Simulation summary

formula & space group & case & theory & remark & result & experiment \\
\hline
hexagonal GaTe & P63/mmc & sheet, 2 layers & PBE+D3(BJ) & - & cleavage energy E$_{cl}$ 0.31 J/m2 & - \\
Ba$_2$Mn$_2$SbAsF$_2$ & Pmma & - & r2SCAN, averaged at 300 K & - & avg. m$_h$* 0.68 m_0 & - \\
YCu$_3$P$_2$ & P$\bar{3}$m1 & - & r2SCAN & - & magnetic moment 0.00 μ_B/atom & - \\
Rb2KAgO2 & Ibam & - & r2SCAN & - & mass per unit volume 4.29 g/cm3; cohesive energy 2.80 eV/atom & - \\
2H-carborundum & - & under 1.5 GPa pressure & PBEsol & - & lattice constant a 3.075 angstrom; unit cell dimension c 5.046 angstrom; mass per unit volume 3.224 g/cm3; mean distance to the closest neighbouring atom 1.883 angstrom; shortest Si–neighbor distance in the first coordination shell 1.883 angstrom; longest center-to-vertex distance in the Si coordination polyhedron 1.896 angstrom & SiC (2H wurtzite, P63mc) at ambient pressure: density = 3.2 g/cm³ (single crystal, X-ray density, X-ray diffraction); SiC (2H, P63mc) at ambient pressure: a = 3.08 Å (approximate value) \\
Sr$_4$ZrRu$_3$O$_{12}$ & P2$_1$/c & - & r2SCAN & - & mass per unit volume 6.20 g/cm3; signed distance to the hull of all other phases (positive above) 9 meV atom⁻¹; cohesive energy 5.72 eV/atom; density of states at the Fermi level 0.14 per eV per atom & - \\
α-bismuth iron oxide & - & - & r2SCAN & - & max. AM spin splitting 0.22 eV; mean altermagnetic band splitting 0.043 eV; energy gain of the most stable altermagnetic configuration over the lowest non-altermagnetic one 74.5 meV per magnetic atom & - \\
cubic indium monophosphide & F$\bar{4}$3m & -0.75% (111) biaxial strain & PBE & - & average volume per atom 26.0 A^3/atom & unstrained InP (F-43m): volume = 25.27 Å³/atom (diffraction) \\
H–Si(O)–NH–Si–CH$_3$ dimer structure at a strain of +1% & - & - & Quantum ESPRESSO (PBE, equivalent core) & - & left-atom Si 2p core level shift 1.29 eV & - \\
antifluorite dirubidium sulfide & Fm$\bar{3}$m & - & LDA & doubtful & hole effective mass (harmonic mean over directions) 2.237 m_0 & - \\
KIF6 & R3 & - & r2SCAN & - & magnetic moment 0.00 μ_B/atom & - \\
SrCu & R-3m & - & r2SCAN & - & formation energy per atom -0.08 eV/atom & - \\
ordered Si$_{0.5}$Ge$_{0.5}$ & Imm2 & - & r2SCAN & - & formation energy per atom 0.12 eV/atom & - \\
Sn$_4$Ta$_2$O$_9$ & P3m1 & - & r2SCAN+rVV10 & - & mass per unit volume 6.82 g/cm3; cohesive energy 5.81 eV/atom & - \\
ZnMnO3 & R-3 & - & r2SCAN+U & - & mass per unit volume 5.72 g/cm3; signed distance to the hull of all other phases (positive above) 8 meV atom⁻¹ & - \\
double perovskite caesium silver indium bromide & Fm$\bar{3}$m & lattice fixed to that of Cs$_2$AgBiBr$_6$ & r2SCAN & - & bulk modulus B 17 GPa & - \\